Computed values

Formula & Symmetry & System & Functional & Remark & Result & experiment \\
\hline
gallium orthotantalate & Cmmm & - & r2SCAN & - & calculated Eg (direct) 2.54 eV; calculated band gap with SOC 2.54 eV & GaTaO4 (P2/c): band gap = 4.61 eV (powder, diffuse reflectance) \\
Ba1 O12 W4 & Im-3m & - & r²SCAN+U & - & barium 5p occupation number per atom 5.8; DOS-weighted average of E − EF over occupied Ba 5p states -12.16 eV; tungsten 5d occupation number per atom 3.1; DOS-weighted average of E − EF over occupied W 5d states -5.99 eV; oxygen 2p occupation number per atom 4.9; DOS-weighted average of E − EF over occupied O 2p states -4.98 eV & - \\
Cd3Sc3P3SeS2 & Cm & - & BEEF-vdW & - & volume 26.9 Å^3/atom & - \\
4H-SiC(000-1) with a Zr3In overlayer & - & - & r2SCAN & - & interface energy per unit area 0.38 J m⁻² & - \\
BaAg2GeTe3S & P1 & holes & r²SCAN + spin-orbit coupling & The undoped crystal's own electrons and holes change the coefficient by 10 μV/K or more up to 10¹⁹ per cm³ at 600 K and up to 10¹⁹ at 900 K, and the second set's often at heavier doping and lower temperature too. Those values, of which some even have their sign reversed, hang on the gap, and on giving electrons and holes the same relaxation time. r2SCAN usually makes a gap too narrow. HSE06 gives these bands a gap of 0.65 eV & S (900 K, doping 1e+18 cm⁻³) -9 μV/K; S (900 K, doping 1e+19 cm⁻³) 101 μV/K; S (900 K, doping 1e+20 cm⁻³) 184 μV/K; S (900 K, doping 1e+21 cm⁻³) 71 μV/K & - \\
glassy Hf0.7Al0.3Ox & - & - & r²SCAN+rVV10 & a learned potential made the glass & mean Born charge of Al 3.04 e; mean Born charge of Hf 4.85 e; mean Born charge of O -2.34 e & - \\
Fe4 Mg1 O5 & C2/m & double counting: following, bands: pbesol, kelvin: 600 & PBEsol+DMFT at 600 K, paramagnetic & - & calculated energy gap of the paramagnetic state from dynamical mean-field theory 2.5 eV; largest screened local moment along one axis from paramagnetic DMFT 3.86 μB; maximum instantaneous local moment along a single axis (DMFT) 3.87 μB & - \\
K2MgZnF6 & Fm-3m & - & r2SCAN & - & modulus of elasticity in shear 45 GPa; Young's modulus E 113 GPa & - \\